{"formula": "SnPtAuIn", "sg": "P3m1", "xc": "DFT (PBEsol)", "in-plane ρλ product [10⁻¹⁶ Ω m²]": 8.208, "c-axis resistivity scaling figure of merit (ρ0λ) [10⁻¹⁶ Ω m²]": 18.55}
{"formula": "BeMgB2C", "sg": "Pnma", "xc": "DFT (PBE)", "mass density [g cm⁻³]": 2.47, "energy relative to the most stable decomposition products [meV/atom]": 121, "cohesive energy [eV atom⁻¹]": 5.16}
{"formula": "Mo2PbSrO8", "sg": "I-4", "xc": "PET-OMAD-S (machine-learned potential)", "atomic volume [Å³/atom]": 14.5}
{"formula": "Al2Pt2Rh", "sg": "I4/mmm", "xc": "PET-MAD, harmonic, on a structure that the potential relaxed and DFT didn't", "lowest zone-center optical phonon frequency (MLIP, imaginary shown as negative) [cm-1]": 55, "highest Γ-point phonon frequency without LO-TO splitting (machine-learning potential) [cm-1]": 368, "lowest cell-doubling zone-boundary phonon frequency (MLIP, imaginary modes shown as negative) [cm-1]": 34, "most negative phonon frequency (MLIP, 0 if no imaginary modes) [cm-1]": 0, "MLIP maximum phonon frequency [cm-1]": 399, "average phonon frequency from a machine-learning interatomic potential [cm-1]": 192}
{"formula": "PtSnS", "sg": "Pca21", "xc": "HSE06 hybrid DFT", "formation enthalpy [eV atom⁻¹]": -0.68}
{"formula": "NbZrCN", "sg": "P3m1", "xc": "SevenNet-l3i5 (machine-learned potential)", "G_VRH [GPa]": 139.1, "Young's modulus E in the Hill approximation [GPa]": 358.0, "C11 [GPa]": 454.1, "C12 [GPa]": 190.5, "C13 [GPa]": 184.7, "C33 [GPa]": 491.6}
{"formula": "alpha-Ti", "sg": "P63/mmc", "case": "-0.8% biaxial strain in the (0001) plane", "xc": "DFT (PBEsol)", "atomic volume [Å³/atom]": 16.6, "measured": "unstrained Ti (P63/mmc): volume = 17.66 Å³/atom (diffraction)"}
{"formula": "cristobalite-like boron orthophosphate", "xc": "optB86b-vdW", "conduction-band effective mass [m_e]": 0.58}
{"formula": "CuAlCl4", "sg": "Pmn21", "xc": "r²SCAN+rVV10", "mass density [g cm⁻³]": 2.77, "energy relative to the most stable decomposition products [meV/atom]": 9, "cohesive energy [eV atom⁻¹]": 3.63}
{"formula": "calcium zirconium borate (CaZr(BO3)2)", "sg": "R-3", "xc": "r2SCAN meta-GGA", "hole effective mass in the heaviest direction [m_e]": 5.69, "splitting between the top two valence bands at the VBM [eV]": 0.59, "minimum CB to CB+1 separation ΔE_min around the CBM [eV]": 0.34, "minimum energy spacing between the highest and second-highest valence bands near the band edge [eV]": 0.29, "energy of the lowest opposite-spin conduction state above the conduction band minimum [eV]": 0.00, "magnitude of the exchange splitting of the valence band edge [eV]": 0.00}
{"formula": "sulfate of potash (K2SO4)", "sg": "Fd-3m", "xc": "HSE06 hybrid DFT", "computed direct gap Eg^dir [eV]": 5.58}
{"formula": "Sn2K2S5", "sg": "C2/c", "xc": "r2SCAN meta-GGA", "mass density [g cm⁻³]": 3.27, "energy relative to the most stable decomposition products [meV/atom]": -20, "cohesive energy [eV atom⁻¹]": 3.47, "measured": "density = 3.33 g/cm³ (monoclinic, calculated from the measured cell, X-ray)"}